Compound & Symmetry & System & Functional & Result & measured \\
\hline
rhombohedral BaCeP₂ & R3̄m, No. 166 & - & HSE & calculated least direct gap 1.21 eV; calculated band gap with spin-orbit coupling 0.96 eV & - \\
Tl2PbIn2Cl6 & C2/m & - & HSE & calculated least direct gap 2.65 eV; calculated band gap with spin-orbit coupling 2.36 eV; calculated least direct gap with spin-orbit coupling 2.51 eV & - \\
hexagonal BiTeCl & P6₃mc, No. 186 & lattice parameters and atomic positions from r2SCAN+rVV10 & G0W0@HSE06 & calculated least direct gap 2.22 eV & band gap = 0.7 eV (polar hexagonal layered, optical spectroscopy) \\
orthorhombic LaYbSe₃ & Cmcm, No. 63 & - & HSE & calculated least direct gap 1.20 eV & - \\